Simulation summary

When Cu2Sb3 [R-3c] is calculated with r2SCAN, the average interband contribution to Im(ε) in the 800–2500 nm range is 80.
When a statistically disordered mixed crystal of Cd$_{x}$Mg$_{1-x}$Te (x = 0.486) [F$\bar{4}$3m, #216] is calculated with HSE06, the theoretical E$_{g}$ is 2.40 eV.
When Al2 S1 Te2(110) surface [Cc, #9] is calculated with r2SCAN+rVV10 (remark: may be polar), the specific surface energy is 0.59 J/m2.
When Al1 F9 In2 [P321, #150] is calculated with r2SCAN, the in-plane (ab) hole effective mass is 4.3 mₑ and the hole mass parallel to the c-axis is 4.9 mₑ.
We ran PBEsol on $\mathrm{V_{La}}$ (q = 0) in Ba2 La2 O12 W2 Zn1 [R$\bar{3}$, #148] (38 atoms per supercell) and found that its net spin magnetic moment per cell is 2.998 μ_B and its largest on-site spin moment is 0.562 μ_B.
We ran r2SCAN with HSE06 band edges on $\mathrm{F_{O}}$ in Hf1 Mg2 O4 [C2/m, #12] (on the 4i (0.16, 0, 0.32) site) (remark: further charges may be stable) and found that its number of unpaired electrons per defect of charge +1 is 0.00 and its number of unpaired electrons per defect of charge 0 is 1.
When Be2 P2 Yb1 [P$\bar{3}$m1, #164] (temperature: 300, grain: 50) is calculated with Boltzmann equation in PET-OMat, on a structure that the potential relaxed and DFT didn't, the average lattice thermal conductivity at 300 K for a grain size of 50 nm (BTE, machine-learning potential) is 6.75 W m-1 K-1.
When Ge1 Pt1 Sm1 [Pmmn, #59] is calculated with r2SCAN (remark: 4f levels left out), the theoretical E$_{g}$ is 0.00 eV.
When Ca3 Se8 Y5 [R$\bar{3}$m, #166] is calculated with r2SCAN, the V/N is 24.5 A^3/atom.
When Ba1 Ni1 O5 Tm2 [Immm, #71] is calculated with r2SCAN+U (remark: 4f levels left out), the energy above the convex hull is 17 meV atom⁻¹, the ρ is 8.58 g cm⁻³ and the total magnetic moment μ$_{tot}$ excluding 4f electrons is 0.00 μB per formula unit.
When Cu3 Pt5 [R$\bar{3}$m, #166] is calculated with r2SCAN, the absorption cross section per unit volume of a small sphere in water from 400 to 700 nm is 16 μm²/μm³ and the absorption cross section per unit volume of a small sphere in water from 700 to 1350 nm is 2.7 μm²/μm³.
Measurements on Ag on SiC find a work of adhesion of 0.232 J/m² (ceramic, 1283 K, liquid metal, carburated reaction-bonded SiC, sessile drop contact angle). When the interface between Ag(001) and SiC(110) (zinc blende structure) is calculated with r2SCAN+rVV10 (remark: this method failed its lab check), the work of separation is 1.77 J/m2, the work of adhesion (capped at twice the metal surface energy) is 1.77 J/m2 and the contact angle θ is 69 degrees.
We ran HSEsol on Au1 Bi1 O6 Sr2 [C2/m, #12] and found that its electron band mass is 0.60 mₑ.
When C$_{14}$H$_{18}$N$_{2}$O$_{4}$S [P$\bar{1}$, #2] is calculated with r2SCAN+rVV10 shifted to the HSE06 gap, the energy at which direct absorption first reaches 1 per micrometre is 4.05 eV, the theoretical onset–gap separation (E$_{onset}$ − E$_{gap}$) is 0.06 eV, the energy at which direct absorption first reaches 10 per micrometre is 4.12 eV, the direct optical absorption coefficient α at λ = 589 nm is 0.00 per μm and the ideal solar cell efficiency for a 0.5 μm thick absorber with direct absorption only is 0.0 %.
When HgIn2Se4 (I-4) is measured, the band gap is 1.45 eV. When HgIn2Se4 [I-4] is calculated with HSE06, the theoretical E$_{g}$^dir is 1.45 eV, the theoretical energy gap including spin-orbit interaction is 1.31 eV and the theoretical minimum vertical band gap in the presence of SOC is 1.31 eV.
We ran r2SCAN on Y11Nb3O24 [P1] and found that its 24 component of the elastic stiffness tensor in Voigt notation is -7.6 GPa, its 25 component of the elastic stiffness tensor in Voigt notation is -3.2 GPa, its 26 component of the elastic stiffness tensor in Voigt notation is 3.3 GPa, its 34 component of the elastic stiffness tensor in Voigt notation is -16.6 GPa, its 35 component of the elastic stiffness tensor in Voigt notation is 13.3 GPa and its 36 component of the elastic stiffness tensor in Voigt notation is -0.7 GPa.
We ran r2SCAN and r2SCAN+rVV10 on Cs1 Dy1 Te3 Zn1 [Cmcm, #63] and found that its optical dielectric constant is 6.13, its ε$_{ionic}$ is 5.39, its index of refraction (n) is 2.48, its double refraction is 0.417, its electronic zero-frequency reflectivity R(0) is 0.180 and its electronic polarizability α$_{e}$ is 32.0 Å³ per formula unit.
When the 99Ru Mössbauer spectrum of Sc2ZrRu2 [Cmmm] is calculated with r2SCAN, the Ru Mössbauer isomer shift with respect to ruthenium metal is 0.03 mm/s, the eQV_zz(Ru) is 0.35 mm/s, the V$_{zz}$ at the Ru nucleus is 4.50 ×10²¹ V/m² and the η$_{Q}$(Ru) is 0.33.
We ran revPBE on Ca1 Ga2 O4 [Pna2$_{1}$, #33] and found that its optical dielectric constant is 3.49.
When P7 Rh12 Zr2 [P$\bar{3}$, #147] is calculated with r2SCAN, the resistivity × MFP, worst axis is 38.3 ×10⁻¹⁶ Ω m².
When ordered Y$_{3}$GeTe$_{0.5}$Se$_{1.5}$ [C2/m, #12] is calculated with r2SCAN+rVV10, the mean atoms-in-molecules (AIM) charge on Y is 1.73 e, the mean atoms-in-molecules (AIM) charge on Ge is -2.15 e, the mean atoms-in-molecules (AIM) charge on Te is -1.46 e and the mean atoms-in-molecules (AIM) charge on Se is -1.54 e.
We ran r2SCAN+rVV10 with HSE06 band edges on $\mathrm{In_{Sn}}$ in S3 Sn1 Zr1 [Pnma, #62] and found that its ZPL of the conduction-band-to-defect transition (initial charge state 0) is 0.78 eV, its lattice reorganization energy λ (e⁻ capture, initial q = 0) is 0.37 eV, its avg. phonon energy (e⁻ capture at q = 0) is 23 meV, its Huang–Rhys factor (lower bound) for electron capture in the 0 charge state is 16.3, its classical energy barrier to non-radiative electron capture by the defect in charge state 0 is 0.11 eV and its peak emission energy E$_{em}$ for electron capture at charge 0 (if radiative) is 0.41 eV.
When Mg7 Y3 [C2/m, #12] is calculated with r2SCAN, the mean atoms-in-molecules (AIM) charge on Y is 0.94 e and the mean atoms-in-molecules (AIM) charge on Mg is -0.40 e.
We ran r2SCAN on Ir2 Zn1 Zr1 [Fm$\bar{3}$m, #225] and found that its D(E$_{F}$) is 0.075 per eV per atom.